crystal  symmetry  case  theory  remark  result  lab value
NaMnBO3  C2/c  -  r²SCAN+U  -  Mn 3d orbital occupancy per atom 5.2; normalized first moment of the occupied Mn 3d projected density of states about the VBM -2.23 eV; B 2p orbital occupancy per atom 1.1; normalized first moment of the occupied B 2p projected density of states about the VBM -5.46 eV; O 2p orbital occupancy per atom 5.1; normalized first moment of the occupied O 2p projected density of states about the VBM -3.74 eV  -
AlNi₅Si₂  Pbam  -  r2SCAN  -  average volume of nickel atoms by Bader partitioning 11.7 Å³; average volume of aluminum atoms by Bader partitioning 4.5 Å³; average volume of silicon atoms by Bader partitioning 11.8 Å³  -
Na₅IO₄Cl₂  Amm2  -  r2SCAN  -  m_e* 3.40 m0  -
NbNiLaBaO₆  P1  -  r²SCAN+U  -  average partial charge on barium by Bader partitioning 1.57 e; average partial charge on lanthanum by Bader partitioning 2.17 e; average partial charge on nickel by Bader partitioning 1.35 e; average partial charge on niobium by Bader partitioning 2.80 e; average partial charge on oxygen by Bader partitioning -1.31 e  -
Li₂O  Fm3̄m  point defect Cu_Li  r²SCAN with HSE06 band edges  -  luminescence band width at 300 K for capture of an electron by the defect with charge +1 0.73 eV  -
CuRuYSi₂  I4̄m2  -  r2SCAN  -  D(E_F) 0.44 per eV per atom  -
HgAgRbCl₅  C2/c  -  r²SCAN+rVV10  -  Rb 4p orbital occupancy per atom 6.0; barycentre of the filled part of the Rb 4p band referenced to the Fermi energy -9.59 eV; Ag 4d orbital occupancy per atom 9.5; barycentre of the filled part of the Ag 4d band referenced to the Fermi energy -3.39 eV; Hg 5d orbital occupancy per atom 9.9; barycentre of the filled part of the Hg 5d band referenced to the Fermi energy -6.28 eV  -
Co2AlGe2  P-3m1  -  r2SCAN  -  bulk modulus B_0 152 GPa  -
AlCsF₄  P6̄2m  -  r2SCAN  -  phonon cut-off frequency ν_max 730 cm-1; highest zone-center longitudinal optical phonon frequency 730 cm-1; mean vibrational frequency 298 cm-1; θ_D (from mean phonon frequency) 571 K; largest phonon band gap 22 cm-1; phonon zero-point energy E_ZP 55.3 meV/atom  -
RuKH₂Cl₈  P1̄  -  r²SCAN+rVV10  -  electron effective mass for density of states calculations 14 m0; effective density of states in the conduction band at 300 K 1.3e+21 cm⁻³; CB1–CB2 separation within the CBM spin channel 0.01 eV; hole effective mass 7.4 m0; hole DOS effective mass 10 m0; effective density of states in the valence band at 300 K 8.4e+20 cm⁻³  -
Ti₃HfSb₂As₂  P3m1  -  r2SCAN  -  volume-normalized absorption cross section of a small nanosphere in water (400–700 nm) 13 μm²/μm³; volume-normalized absorption cross section of a small nanosphere in water (700–1350 nm) 5.7 μm²/μm³  -
IrNb₂Ge₂  P4/mbm  -  r2SCAN  -  density 10.76 g/cm^3; mean nearest-neighbor separation 2.537 Å; unit-cell parameter a 6.239 Å; unit cell dimension c 4.149 Å; mean distance d_avg of the 15 nearest atoms from the Nb site 3.015 Å  -
Y₂C electride  -  (101̄0)-plane biaxial strain: -0.75%  SevenNet-l3i5 (machine-learned potential)  -  V/N 22.9 Å³ per atom  unstrained Y2C (R-3m): volume 22.71 Å³/atom (diffraction)
CuNpAs₂  P4/nmm  -  r2SCAN  -  Np-projected spin moment magnitude from a calculation with spin-orbit coupling 3.44 μB  -
SrHCl(001) [P4/nmm] grown on Ge(110) [Fd3̄m], fit 3  -  -  r²SCAN+rVV10 with HSE06 band edges  -  valence band step from Ge to SrHCl -2.24 eV; conduction band step from Ge to SrHCl 2.13 eV  -
ZnLiKCl₄  P2₁/m  -  r²SCAN+rVV10  -  average partial charge on potassium by Bader partitioning 0.88 e; average partial charge on lithium by Bader partitioning 0.91 e; average partial charge on zinc by Bader partitioning 1.15 e; average partial charge on chlorine by Bader partitioning -0.74 e  -
Pd2Si  Fm-3m  -  rev-vdW-DF2  -  density of states within about 0.2 eV of the Fermi energy 0.597 states/eV per atom; average band velocity magnitude at E_F 5.493 10⁵ m/s  -
SnAu₂S₃  Cc  -  PBEsol+D3(BJ)  -  hole conductivity effective mass (directional harmonic mean) 0.894 m0  -
TiF  P3m1  -  r²SCAN+U+rVV10  -  V/N 13.6 Å³ per atom  -
SbSI  Pnma  -  r²SCAN+rVV10  elastically unstable  C44 -1.1 GPa; C55 -0.6 GPa; C66 11.8 GPa  -
Nb  Im-3m  -1% biaxial strain in the (001) plane  LDA  -  V/N 17.2 Å³ per atom  unstrained Nb (Im-3m): volume 17.98 Å³/atom (diffraction)
Al₃InSc₄  Pmma  (110) surface plane, Sc₂InAl-terminated, with Sc₂Al₂ beneath and, on the other side, Sc₂Al₂-terminated, with Sc₂InAl beneath  r2SCAN  -  average surface energy 1.39 J m⁻²; mean direction-averaged surface stress (tensile positive) 1.1 N/m  -
Sn₂InFe₃  P6/mmm  -  r2SCAN  -  density of states at the Fermi level with spin-orbit coupling 0.40 per eV per atom  -
VCr3  Fm-3m  -  r2SCAN  -  CIELAB lightness L* 80; color coordinate a* 0.00; yellowness (b*) -1; CIE 1976 a,b chroma 1  -